First-principles data

Compound & Symmetry & System & Theory & Remark & Result & experiment \\
\hline
hexagonal Ba2Ga3Mg6 & P-62m & - & r²SCAN & - & volume per atom 28 Å^3/atom & - \\
orthorhombic AuInSr2 & Amm2 & - & MACE-MPA-0 (machine-learned potential) & - & Hill shear modulus 12.99 GPa; E_Hill 33.52 GPa; νH 0.290; polycrystalline P-wave velocity 2.680 km s⁻¹; vt (polycrystal) 1.458 km s⁻¹; Debye characteristic temperature from elastic data 150.8 K & - \\
Br & Cmce & - & rev-vdW-DF2 & - & volume per atom 30 Å^3/atom & volume 33.99 Å³/atom (250 K, diffraction) \\
rhombohedral Li4S8SmY3 & R-3m & - & r²SCAN & - & distance between the nearest lithium and sulfur atoms 2.72 Å; distance between the nearest yttrium and sulfur atoms 2.74 Å; distance between the nearest samarium and sulfur atoms 2.78 Å & - \\
orthorhombic AuPtY & Cmcm & - & r²SCAN & - & ħω_p (intraband, unscreened) 4.57 eV; minimum unscreened plasma energy over polarizations 4.36 eV; lowest plasmon excitation energy 11.14 eV; fraction of incident sunlight absorbed by an opaque specimen 47 %; daylight transmittance of a 10 nm film 28 %; bandwidth of hyperbolic dispersion 0.00 eV & - \\
hexagonal GaSiSr & P-6m2 & - & r²SCAN & - & interband contribution to ε2 at 0.5 eV 0.00; interband contribution to ε2 at 0.75 eV 2.2; interband contribution to ε2 at 1 eV 22; interband contribution to ε2 at 1.25 eV 8.1; interband contribution to ε2 at 1.5 eV 4.2; interband contribution to ε2 at 2 eV 7.1 & - \\
rhombohedral Ba2O6PrSb(02-21) & R-3 & - & r²SCAN & may be polar & surface energy γ 1.4 J/m² & - \\
orthorhombic AuY2Zn5 & Cmcm & - & r²SCAN & - & optical reflectivity R at 450 nm 52 %; optical reflectivity R at 550 nm 61 %; optical reflectivity R at 633 nm 71 %; optical reflectivity R at 650 nm 71 % & - \\
rhombohedral As2CsCu3Rb2 & R-3m & - & r2SCAN+rVV10 shifted to the HSE06 gap & - & calculated E_onset − Eg 0.05 eV; absorption threshold for vertical transitions at α = 10 μm⁻¹ 2.44 eV; α_direct at λ = 589 nm 1.7 per μm; maximum theoretical PV efficiency for a 0.5-micrometer-thick absorber (direct absorption only) 21.1 % & - \\
rhombohedral C3N4OTi8 & R-3m & - & r²SCAN & - & resistivity × MFP, worst axis 11.8 ×10⁻¹⁶ Ω m² & - \\
OsTlCl6 & R-3m & - & DFT-LDA & - & largest single-site spin moment (m_max) 1.645 μB & - \\
La2SeF2Cl2 & R-3m & - & HSE06+D3(BJ) & - & calculated smallest valence-to-conduction band gap at the same k-point 3.667 eV; hole effective mass (harmonic mean over directions) 0.903 m_0; Hill shear modulus 26.50 GPa; E_Hill 67.29 GPa; elastic constant C11 141.6 GPa; elastic constant C12 65.25 GPa & - \\
orthorhombic HO2Rh & Pmn2_1 & - & r²SCAN & - & electron effective mass me* along the c direction 1.6 m_0; electron m* (∥ a) 1.8 m_0; electron effective mass along [010] 2.2 m_0 & - \\
rhombohedral La2NiRh3 & R-3m & - & r²SCAN & - & resistivity × MFP, worst axis 19.7 ×10⁻¹⁶ Ω m² & - \\
GaAl3N4 & Cm & - & r²SCAN & - & most intense Raman peak 594 1/cm; area percentage of the strongest Raman peak 14; scattering efficiency of the strongest Raman line 19 ×10⁻⁹ per cm per sr; Raman scattering efficiency integrated over the whole spectrum 130 ×10⁻⁹ per cm per sr; average electronic contribution to the dielectric constant 4.47 & - \\
HoNiSi2 & Cmcm & (131) surface, ending in Ni over Si & r²SCAN & - & Ni surface-atom displacement along the outward normal, referenced to the slab center -0.30 Å & - \\